Calculated properties

According to r2SCAN+D4, AlBGa4N6 in R3 has a min. optical phonon freq. at Γ (imag. as negative) of 166.2 cm⁻¹, a relative permittivity εr (electronic contribution, averaged over directions) of 5.137, an isotropically averaged refractive index n(λ → ∞) of 2.266 and a Δn (ne − no) of 0.059.

According to r2SCAN+rVV10, AgAlSTe in Cc has an elastic constant C46 of -2.3 GPa.

At the r2SCAN with spin–orbit coupling level, O8PdS2 in C2/m shows a spin-splitting energy ΔE (VB) of 0.00 meV, an α (VB spin splitting) of 0.00 eV Å, a magnitude of the conduction-band spin splitting of 0.00 meV and a CB spin-splitting coefficient α of 0.00 eV Å.

At the r²SCAN level, the (001) face of Ag4ScY3 in P4/mmm (Ag-terminated, with Y and Ag beneath and, on the other side, Y-terminated, with Ag beneath) shows a surface energy averaged over both terminations of 1.32 J/m2 and a mean direction-averaged surface stress (tensile positive) of 1.0 N/m.

At the r²SCAN level, Ni9PtV2 in P4/mmm shows an Im ε_inter at ħω = 3 eV of 16 and an Im ε_inter at ħω = 5 eV of 5.7.

At the SevenNet-l3i5 (machine-learned potential) level, Ba2CuWO6 in I4/mmm shows a volume of 14 Å³ per atom. Experiment gives Ba2CuWO6 (I4/m) a volume of 13.37 Å³/atom (diffraction).

At the r²SCAN level, Ga4Ir3Ru in Pmmm shows an elastic constant C44 of 115 GPa, an elastic constant C55 of 89.7 GPa and an elastic constant C66 of 93.4 GPa.

According to r²SCAN, ordered Hf0.5Ti0.5Ga in P4/mmm has a CIE 1976 lightness of 74, an a* (CIELAB colour) of 2, a b* of 1 and a colour coordinate C* (CIELAB) of 3.

At the r²SCAN level, CdCsSb in P63/mmc shows a min. optical phonon freq. at Γ (imag. as negative) of 31.68 cm⁻¹.

According to r²SCAN, RhZnGa in Pmmm has a real part ε1 of the complex permittivity for 633 nm light of -5.1 and an Im(ε) at 633 nm of 6.3.

At the r2SCAN+rVV10 level, Cu2Se2Tl in I4/mmm shows an enthalpy of formation of -0.3 eV atom⁻¹. In the lab, it shows a formation enthalpy of -118.6 kJ/mol, or -0.2459 eV/atom (298 K, EMF of cells with a Cu+ solid electrolyte).

At the r2SCAN+rVV10 level, non-crystalline Zr0.76Ga0.17Nb0.07O1.95 (remark: a learned potential made the glass) shows a density of 5.458 g cm⁻³, a Young's modulus E of 131.950 GPa, an average cation coordination of 6.178, a mean bond distance of 2.089 Å and a formation energy of -3.352 eV atom⁻¹.

According to r2SCAN+rVV10, GaSe3Ti in Pnma has a compression modulus of 34 GPa.

According to r²SCAN, GaGe3Y4 in Pmm2 has an Im ε_inter at ħω = 3 eV of 14 and an Im ε_inter at ħω = 5 eV of 9.2.

At the HSE06 level, InGaN2 in R3m (at 8 GPa) shows a calculated minimum direct band gap of 1.444 eV. In experiments on In0.5Ga0.5N (alloy, wurtzite, P63mc), the band gap is 1.75 eV (film, 295 K, optical absorption).

According to r2SCAN with hybrid band edges, an Y0.6Nb0.4O1.16N0.5/GaN stack (remark: a learned potential made the glass; this method failed a lab check: barrier for electrons) has a CBO (insulator − the semiconductor) of 0.877 eV.

At the r²SCAN level, BaCr2O4 in Pmmn shows a volume of 13 Å³ per atom. As measured, it has a volume of 13.37 Å³/atom (diffraction).

At the r2SCAN+U level, MnPtTeO6 in P-31c (at 300 K) shows a lattice thermal conductivity κL in the a direction of 17 W/mK, a κL along b of 17 W/mK and a κL along c of 5.6 W/mK.

At the HSE06 with spin–orbit coupling level, electrons in BaBi2F12 in P-1 shows a thermopower at 900 K for a doping level of 1e+18 cm⁻³ of -627 uV/K, a thermopower at 900 K for a doping level of 1e+19 cm⁻³ of -429 uV/K, a thermopower at 900 K for a doping level of 1e+20 cm⁻³ of -236 uV/K and a thermopower at 900 K for a doping level of 1e+21 cm⁻³ of -72 uV/K.

At the HSE06 with spin–orbit coupling level, holes in BaGe6N8 in Imm2 shows a thermopower at 300 K for a doping level of 1e+18 cm⁻³ of 655 uV/K, a thermopower at 300 K for a doping level of 1e+19 cm⁻³ of 458 uV/K, a thermopower at 300 K for a doping level of 1e+20 cm⁻³ of 266 uV/K and a thermopower at 300 K for a doping level of 1e+21 cm⁻³ of 108 uV/K.

According to PET-OMat-S+D3(BJ) (machine-learned potential), GaPSeSi in P3m1 has a Hill shear modulus of 29.20 GPa, a VRH-averaged elastic modulus E of 69.58 GPa, a C11 of 138.8 GPa, a C12 of 25.79 GPa, a C13 of 10.46 GPa and a C33 of 36.96 GPa.

At the SG4 level, TeZn in P6422 (-1% biaxial strain in the (10-10) plane) shows a volume of 25 Å³ per atom. Experimentally, unstrained TeZn (F-43m) has a volume of 28.22 Å³/atom (diffraction).

According to r²SCAN, K3CmSb2O6 in P-3m1 has a valence-band hole effective mass within the ab plane of 2.2 m0 and a hole mass parallel to the c-axis of 47 m0.

At the r²SCAN level, Al2CrFeIr2Ti2 in P-4m2 shows a compression modulus of 185 GPa.

According to HSE06, a Se-on-Zn antisite (SeZn) in ordered Hg0.25Zn0.75Se in Pmn21 (site 2a at 0 0.83 0.49) has a (+/2+) level relative to the valence band maximum of 0.24 eV, a (+/2+) level's depth below the conduction band minimum of 1.45 eV, a (0/+) level relative to the valence band maximum of 0.44 eV, a (0/+) level's depth below the conduction band minimum of 1.26 eV, a (2-/0) level relative to the valence band maximum of 1.48 eV and a (2-/0) level's depth below the conduction band minimum of 0.21 eV.

At the r²SCAN level, Ba5Sr2Zn in Pbam shows an unsigned quadrupole coupling constant (QCC) of Zn of 3.83 MHz and a highest nuclear quadrupole resonance frequency of zinc of 1.15 MHz.

According to HSE06, the In vacancy (VIn) in 2H delafossite CuInO2 has a (3-/2-) level relative to the valence band maximum of 1.20 eV and a (3-/2-) level's depth below the conduction band minimum of 0.48 eV.

At the PET-OMat-S+D3(BJ) (machine-learned potential) level, a sheet of ordered HfS0.2Se1.8 in Cm (1 layer) shows a cleavage energy of 0.4 J/m2.

At the r2SCAN+rVV10 level, La2Se3 in P21/m (at 300 K) shows a force from third-order IFCs as % of that from second-order IFCs at classical thermal displacements of 18, a percent of heat-carrying phonon scattering due to four-phonon processes of 5 and a percentage contribution of tunneling to thermal conductivity of 6.

According to SevenNet-l3i5 (machine-learned potential), the (001) surface of Cr2TeO6 in P42/mnm (13.7 Å film) has a surface energy per unit area of 1.9 J/m2.

According to AMSET without the carriers' screening of phonons (r2SCAN's bands fitted to HSE06's, with spin-orbit coupling), Cu2O7Sr4 in P21/c has a POP share of the total hole scattering rate at 600 K (pure crystal) of 98 %, a thermoelectric power factor (PF) anisotropy ratio, best/worst axis, with hole doping optimized for the best axis (AMSET, T = 600 K) of 3.8, a doping-optimised p-type AMSET power factor along the most favourable axis at 600 K of 2.8 μW/(cm K²), an AMSET electrical conductivity at 600 K for a hole concentration of 10¹⁹ cm⁻³ of 1 S/cm and a hole drift mobility μ computed using AMSET at a carrier density of 10¹⁹ cm⁻³ and 600 K of 1 cm²/Vs.

At the r²SCAN level, CuPd6Pt3 in P21/m shows a μ0M of 0.16 T and a P(EF) of -19 %.